Calculated properties

Calculations on Ca2Cu (#139) with r2SCAN meta-GGA yield an electron-phonon resistivity at 300 K of 15 micro-ohm cm.

Measurements on LuH2 (Fm-3m) find a resistivity of 9.3 μΩ cm (cubic fluorite, 295 K, four-probe resistivity). Calculations on fluorite-type LuH2 (Fm-3m) with r2SCAN meta-GGA yield an electron-phonon resistivity at 300 K of 14 micro-ohm cm.

Calculations on KZn2As2 (#139) with GGA-PBEsol yield an electron-phonon resistivity at 300 K of 37 micro-ohm cm.

Calculations on CaZrB4 (#191) with r2SCAN meta-GGA yield an electron-phonon resistivity at 300 K of 17 micro-ohm cm.

Calculations on IrCu (#59) with GGA-PBEsol yield an electron-phonon resistivity at 300 K of 17 micro-ohm cm.

Experiment gives Cu (fcc, Fm-3m) at ambient pressure a resistivity of 1.7 μΩ cm (298 K). Calculations on Cu (at 4 GPa) with GGA-PBEsol yield an electron-phonon resistivity at 300 K of 2 micro-ohm cm.

Experiment gives unstrained Ti2AlN (P63/mmc) a resistivity of 39 μΩ cm (295 K). Calculations on Ti2AlN (#194) (-1.2% biaxial strain in the (0001) plane) with GGA-PBEsol yield an electron-phonon resistivity at 300 K of 17 micro-ohm cm.

Measurements on Ta (Im-3m) at ambient pressure find a resistivity of 12.45 μΩ cm (293 K). With r2SCAN meta-GGA, we obtain for α-Ta (at 3 GPa) an electron-phonon resistivity at 300 K of 13 micro-ohm cm.

Calculations on β-PdBi2 with r2SCAN meta-GGA yield an electron-phonon resistivity at 300 K of 40 micro-ohm cm.

In experiments on Pt2Si (I4/mmm), the resistivity is 35.2 μΩ cm (film, 295 K, four-point probe). With GGA-PBEsol, we obtain for tetragonal Pt2Si (+1% biaxial strain in the (001) plane, other dimensions held) an electron-phonon resistivity at 300 K of 5 micro-ohm cm.

Experimentally, ZrSiS (P4/nmm) has a resistivity of 15 μΩ cm (tetragonal layered, single crystal, in the basal plane, 300 K, electrical transport). With r2SCAN meta-GGA, we obtain for ZrSiS (#129) an electron-phonon resistivity at 300 K of 19 micro-ohm cm.

Experimentally, unstrained TiB2 (P6/mmm) has a resistivity of 6.6 μΩ cm (single crystal, 298 K). With r2SCAN meta-GGA, we obtain for hexagonal TiB2 (+2% biaxial strain in the (0001) plane) an electron-phonon resistivity at 300 K of 8 micro-ohm cm.

Experimentally, unstrained AuIn2 (Fm-3m) has a resistivity of 8 μΩ cm (295 K, quoted from Jan et al.). Calculations on AuIn2 (#225) (-1% uniaxial strain along [001]) with r2SCAN meta-GGA yield an electron-phonon resistivity at 300 K of 8 micro-ohm cm.

With GGA-PBEsol, we obtain for TiMo3 (#123) an electron-phonon resistivity at 300 K of 7 micro-ohm cm.

Calculations on SrCu2Si2 (#139) with GGA-PBEsol yield an electron-phonon resistivity at 300 K of 10 micro-ohm cm.

In the lab, Ni3N (hexagonal, P6322) shows a resistivity of 75 μΩ cm. Calculations on Ni3N (#182) with GGA-PBEsol yield an electron-phonon resistivity at 300 K of 26 micro-ohm cm.